Pd(AsF6)2 (space group P-1) by r2SCAN and r2SCAN+rVV10 -> highest polar LO phonon frequency 783 cm^-1
MnFeIr6 (space group P4/mmm) by DFT-r2SCAN -> unscreened intraband plasma energy 5.41 eV, minimum Drude plasma frequency over polarization directions 4.99 eV, plasmonic quality factor −ε1/ε2 at 633 nm 0.38, absorptance averaged over the solar spectrum in the opaque limit 26 %, T_vis of a 10 nm film 10 %, width of the energy range where the principal components of Re ε differ in sign 0.00 eV
PtSeTe (space group P-3m1), -0.75% uniaxial strain along [1-100] by HSE06+D3(BJ) -> calculated band-gap energy 0.00 eV
Zr9Ni2P4 (space group P4/mbm) by DFT-r2SCAN -> rms vibrational amplitude of zirconium in the c direction at 298 K 0.069 angstrom, √⟨u_⊥c²⟩ of Zr at 298 K 0.066 angstrom, rms vibrational amplitude of nickel in the c direction at 298 K 0.091 angstrom, √⟨u_⊥c²⟩ of Ni at 298 K 0.071 angstrom, rms vibrational amplitude of phosphorus in the c direction at 298 K 0.067 angstrom, √⟨u_⊥c²⟩ of P at 298 K 0.067 angstrom
SrSnS2 (space group Cm), holes by HSE06 + SOC -> maximum S²σ/τ at 300 K 6.6 ×10¹⁰ W/(m K² s), maximum S²σ/τ at 600 K 23 ×10¹⁰ W/(m K² s), maximum S²σ/τ at 900 K 43 ×10¹⁰ W/(m K² s)
Mg14NiVO16 (space group P4/mmm), at 300 K by r2SCAN+U -> median phonon mean free path for heat conduction 200 nm, median vg (heat carriers) 5.9 km s⁻¹, median relaxation time of heat-carrying phonons 35 ps
Fe6PdPt5 (space group Immm) by DFT-r2SCAN -> Fe-site μ_spin magnitude (incl. SOC) 3.27 μB, Pd-site μ_spin magnitude (incl. SOC) 0.35 μB, Pt-site μ_spin magnitude (incl. SOC) 0.41 μB, net μ_spin (SOC) 21.23 μB per formula unit
Ni5Zn2Ge (space group I4/mmm) by DFT-r2SCAN -> unscreened intraband plasma energy 4.81 eV, minimum Drude plasma frequency over polarization directions 4.30 eV, lowest plasmon frequency 16.88 eV, plasmonic quality factor −ε1/ε2 at 633 nm 0.56, absorptance averaged over the solar spectrum in the opaque limit 38 %, T_vis of a 10 nm film 31 %
W2Mo7Pt3 (space group Pm), neutral vacant Mo site (VMo) (site 3 of 4), 24-atom cell by DFT-HSE06 -> N(E) within ~0.4 eV of EF 0.671 states/eV per atom
Pu2Ir3Rh3B4 (space group P6/mmm), Zr substitutional on Pu (ZrPu) (next to 6 B, 2 Pu and 12 Rh), 1 in 4 by DFT-PBEsol -> N(E) within ~0.4 eV of EF 1.021 states/eV per atom, spin polarization around the Fermi energy 63.27 %, net spin magnetic moment per cell 14.98 μB
ordered Rb0.5Li0.5Br0.5Cl0.5 (space group Cmcm) by DFT-HSE06 -> calculated band-gap energy 5.98 eV
stannite CuZn2GaSe4 (space group I-42m) by HSE06, on the structure from r2SCAN+rVV10 -> electronic contribution to the relative permittivity at the HSE06 level 6.82
K2AgCeBr6 (space group P2_1/c) by r2SCAN+U -> energy above hull (E_hull) 26 meV atom⁻¹, mass per unit volume 3.98 g/cm^3
ordered In0.125Ga0.75Al0.125 (space group P4/mmm) by DFT-r2SCAN -> ε2 at 0.5 eV excluding the intraband (Drude) term 216, ε2 at 0.75 eV excluding the intraband (Drude) term 136, ε2 at 1 eV excluding the intraband (Drude) term 74, ε2 at 1.25 eV excluding the intraband (Drude) term 59, ε2 at 1.5 eV excluding the intraband (Drude) term 49, ε2 at 2 eV excluding the intraband (Drude) term 18
YAg4Ga2 (space group Cmmm) by DFT-r2SCAN -> unscreened intraband plasma energy 6.01 eV, minimum Drude plasma frequency over polarization directions 5.46 eV, lowest plasmon frequency 10.65 eV, plasmonic quality factor −ε1/ε2 at 633 nm 0.89, absorptance averaged over the solar spectrum in the opaque limit 30 %, T_vis of a 10 nm film 38 %
In3Ga8Sn (space group R3m) by DFT-r2SCAN -> mean atoms-in-molecules (AIM) charge on In 0.22 e, mean atoms-in-molecules (AIM) charge on Ga -0.09 e, mean atoms-in-molecules (AIM) charge on Sn 0.10 e
Zr3O3N2 (space group Cm), C substitutional on O (CO), site 2a at 0.55 0 0.01 by r2SCAN with HSE06 band edges (remark: further charges may be stable) -> number of unpaired electrons in the +4 charge state 0.00, number of unpaired electrons in the +3 charge state 1, number of unpaired electrons in the +2 charge state 0.00, number of unpaired electrons in the -2 charge state 0.00
Nb6W5Al (space group Immm) by DFT-r2SCAN -> Re(ε) at 633 nm -4.8, imaginary part of the dielectric function at 633 nm 29
Na2S5(011)/CdP2(100) interface by r2SCAN+rVV10 -> ideal work of separation 0.292 J/m^2, minimum distance across the interface d_min 2.71 angstrom, dipole potential step across the interface -1.15 eV
double perovskite Sr2MnUO6 by DFT-HSE06 -> calculated band-gap energy 2.42 eV
corundum-type vanadium trioxide (space group R-3c), -1% biaxial strain in the (11-20) plane by MS-B86bl -> magnetization M 0.80 μB/atom
beryllium telluride (BeTe) (space group F-43m), +6.75% shear strain between [110] and [001] by DFT-r2SCAN -> frequency of the lowest Γ-point optical mode (negative values denote imaginary frequencies) 429.4 cm^-1, one-third of the trace of the high-frequency dielectric tensor 6.917, direction-averaged n(0) 2.630 [observed: unstrained BeTe (F-43m): electronic permittivity 6.9, refractive index 2.65 (at 589 nm)]
Mn3Pd4In (space group I4/mmm) by DFT-PBEsol -> a 4.011 angstrom, unit-cell parameter c 14.67 angstrom
Cs4Y3NpS8 (space group R-3m) by r2SCAN+rVV10 -> m* of holes parallel to the (001) plane 1.5 m_0, c-axis hole effective mass 29 m_0
AgAsS (space group Pnma) by DFT-r2SCAN -> Ag RMS displacement per axis at 298 K 0.183 angstrom, As RMS displacement per axis at 298 K 0.125 angstrom, S RMS displacement per axis at 298 K 0.146 angstrom
Ca2RuIr3Ge4 (space group P-4m2) by DFT-r2SCAN -> plasma energy ħω_p 4.22 eV, Fermi velocity vF (rms) 5.46 ×10⁵ m/s, electrical resistivity times electron MFP 16.1 ×10⁻¹⁶ Ω m², minimum plasma frequency 2.80 eV, maximum plasma energy ħω_p 4.77 eV, resistivity scaling figure of merit ρλ for the best axis 12.8 ×10⁻¹⁶ Ω m²
V5Ga2C3 (space group R-3m), neutral vacant C site (Va_C), C-rich by DFT-r2SCAN -> energy of formation 1.22 eV
BaSr4Te5 (space group I4/mmm), holes by r2SCAN + SOC -> Seebeck coefficient at 300 K and a carrier concentration of 1e+18 cm⁻³ 469 uV/K, Seebeck coefficient at 300 K and a carrier concentration of 1e+19 cm⁻³ 275 uV/K, Seebeck coefficient at 300 K and a carrier concentration of 1e+20 cm⁻³ 108 uV/K, Seebeck coefficient at 300 K and a carrier concentration of 1e+21 cm⁻³ 26 uV/K
ordered YTe0.75Se1.25 (space group Fmm2) by r2SCAN+SOC -> N(E) within ~0.4 eV of EF 0.155 states/eV per atom
pentaniobium trisilicide (Nb5Si3) (space group I4/mcm), at 300 K by DFT-r2SCAN (remark: metallic, and in good metals electrons carry most of the heat; the lattice part leaves out scattering by electrons, so may be too high) -> electronic thermal conductivity from the Wiedemann–Franz law at 300 K 29 W/m·K, lattice contribution to the thermal conductivity 29 W/m·K, phonon thermal conductivity of the isotopically pure crystal 29 W/m·K, lattice thermal conductivity at a grain size of 100 nm 11 W/m·K, lattice thermal diffusivity αL 13 mm²/s, CV 2.25 MJ/(m³ K), heat-capacity-weighted phonon–phonon linewidth in per cent of frequency 0.38
RbMgPuBr6 (space group P-31c) by r2SCAN+rVV10 -> energy above hull (E_hull) 50 meV atom⁻¹, cohesive energy 3.55 eV atom⁻¹, mass per unit volume 4.25 g/cm^3, formation energy with SOC -1.837 eV atom⁻¹
SnMoF6 (space group C2/m) by r2SCAN+U -> me* 15.00 m_0